We ran r2SCAN+rVV10 on scheelite-type BaWO4 [I41/a] (+1.2% shear, axes [110] and [001]) and found that its energy relative to the unstrained cell is 0.221 meV/atom and its shear stress is 0.357 GPa.

We ran DFT-r2SCAN on BaCuBS3 [C2/m] and found that its quadrupole coupling size (Cu) is 53.3 MHz, its highest NQR line (Cu) is 27.0 MHz, its field gradient Vzz (B) is 2.64 ×10²¹ V/m², its field gradient's asymmetry (B) is 0.23, its quadrupole coupling size (B) is 2.59 MHz and its highest NQR line (B) is 1.31 MHz.

We ran DFT-r2SCAN on In2GaN3 [Imm2] and found that its lowest optical phonon at the zone centre (negative if imaginary) is 108.0 cm⁻¹, its mean lattice thermal conductivity at 300 K is 66.42 W/(m K) and its mean lattice thermal conductivity at 300 K with a single isotope of each element is 68.44 W/(m K).

We ran DFT-r2SCAN on Zr5Cu4Zn [P4/mmm] and found that its width of hyperbolic range is 0.00 eV and its mean interband ε2 from 800 to 2500 nm is 39.

We ran r2SCAN+rVV10 on ordered GeSe0.5S0.5 [P-1] and found that its lattice thermal conductivity in its best direction at 300 K by the Boltzmann equation in r2SCAN is 6.84 W/(m K).

When PbMn3Br8 [R-3m] is calculated with r2SCAN+U+rVV10, the formation energy is -1.17 eV per atom.

When Li4Cd2Sn [R-3m] is calculated with DFT-r2SCAN, the unscreened plasma energy of free electrons is 5.02 eV, the least unscreened plasma energy over polarisations is 3.85 eV, the lowest plasmon is 10.78 eV, the plasmonic quality −ε1/ε2 at 633 nm is 0.58, the sunlight absorbed by an opaque piece is 40 % and the daylight through a 10 nm film is 42 %.

We ran DFT-r2SCAN on Ba3Rh2Au2 [C2/m] and found that its states at the Fermi level per eV per atom of its element (Ba 5d) is 0.27, its states at the Fermi level per eV per atom of its element (Rh 4d) is 0.55 and its states at the Fermi level per eV per atom of its element (Au 5d) is 0.023.

We ran r2SCAN+D3(BJ) on Hg2SO4 [P2/c] and found that its volume is 16.6 Å³ per atom. In experiments on it, the volume is 16.61 Å³/atom (diffraction).

We ran DFT-r2SCAN on Sr3Au2Zn2P4 [P-3m1] and found that its mean Bader basin volume (Sr) is 18.4 Å³, its mean Bader basin volume (Au) is 25.4 Å³, its mean Bader basin volume (Zn) is 15.6 Å³ and its mean Bader basin volume (P) is 26.6 Å³.

When P21/m Bi2In4S9(100) on R-3m NaLuS2(10-14) is calculated with r2SCAN+rVV10 with HSE06 band edges, the valence offset (film less substrate) is -1.10 eV and the conduction offset (film less substrate) is -2.05 eV.

We ran DFT-r2SCAN on Mg4Pd2Ga3 [C2/m] and found that its bulk modulus is 74 GPa.